Laboratory data

- TaP (I41md, 8 atoms per cell): volume of the unit cell (measured) 124.6 Å³, or 15.58 Å³ per atom
- YB4 (tetragonal, P4/mbm, Z = 4): volume of the unit cell (measured) 201.4 Å³, or 10.07 Å³ per atom
- Hg (R-3m, hexagonal axes, 3 atoms per cell, solid, below -39 C): volume of the unit cell (measured) 69.39 Å³, or 23.13 Å³ per atom
- Ba2CuClO2 (R-3m, hexagonal axes, 18 atoms per cell, diffraction): volume of the unit cell (measured) 449.9 Å³, or 24.99 Å³ per atom
- BN (zincblende, F-43m, 8 atoms per cell, 298 K): volume of the unit cell (measured) 47.44 Å³, or 5.93 Å³ per atom
- C5H4O2 (P-1, Z = 4, 298 K, diffraction): volume of the unit cell (measured) 405 Å³, or 9.21 Å³ per atom
- VB2 (P6/mmm, Z = 1, diffraction): volume of the unit cell (measured) 23.8 Å³, or 7.93 Å³ per atom
- KAgO (I-4, 24 atoms per cell, diffraction): volume of the unit cell (measured) 536.2 Å³, or 22.34 Å³ per atom
- BaSi2 (P-3m1, Z = 1, polycrystal, powder XRD): volume of the unit cell (measured) 75.6 Å³, or 25.20 Å³ per atom
- YbSe (Fm-3m, 8 atoms per cell, diffraction): volume of the unit cell (measured) 181.3 Å³, or 22.67 Å³ per atom
- ReNCl4 (I4, Z = 2, crystal structure determination): volume of the unit cell (measured) 276.9 Å³, or 23.07 Å³ per atom
- CoS2 (Pa-3, 12 atoms per cell, single crystal): volume of the unit cell (measured) 169.7 Å³, or 14.14 Å³ per atom
- Hf2Ga3 (Fdd2, 40 atoms per cell, diffraction): volume of the unit cell (measured) 701.2 Å³, or 17.53 Å³ per atom
- BAsO4 (I-4, 12 atoms per cell): volume of the unit cell (measured) 135.1 Å³, or 11.26 Å³ per atom
- AgCrSe2 (ordered low-temperature rhombohedral phase, R3m, hexagonal axes, Z = 3, 341 K, neutron powder diffraction): volume of the unit cell (measured) 245.9 Å³, or 20.49 Å³ per atom
- Na4H6Se2O11 (Fdd2, Z = 8, 100 K, diffraction): volume of the unit cell (measured) 2052 Å³, or 11.15 Å³ per atom
- NaGdO2 (tetragonal α-LiFeO2 structure, I41/amd, Z = 4): volume of the unit cell (measured) 228.4 Å³, or 14.28 Å³ per atom
- C4H2O2N3Cl (Pna21, 48 atoms per cell, 293 K, diffraction): volume of the unit cell (measured) 608.9 Å³, or 12.69 Å³ per atom
- FeCO3 (siderite, R-3c, hexagonal axes, 30 atoms per cell): volume of the unit cell (measured) 292.7 Å³, or 9.76 Å³ per atom
- KH3F4 (R-3c, hexagonal axes, Z = 6, crystal structure determination): volume of the unit cell (measured) 569.3 Å³, or 11.86 Å³ per atom
- CsLaS2 (α-NaFeO2 type, R-3m, hexagonal axes, 12 atoms per cell, X-ray diffraction): volume of the unit cell (measured) 386.7 Å³, or 32.22 Å³ per atom
- Nb3Sb (A15, Pm-3n, 8 atoms per cell): volume of the unit cell (measured) 145.5 Å³, or 18.19 Å³ per atom
- Na3SbSe4 (I-43m, Z = 2, powder XRD): volume of the unit cell (measured) 418.6 Å³, or 26.16 Å³ per atom
- CdPdF6 (LiSbF6 type, R-3, hexagonal axes, 24 atoms per cell): volume of the unit cell (measured) 321.6 Å³, or 13.40 Å³ per atom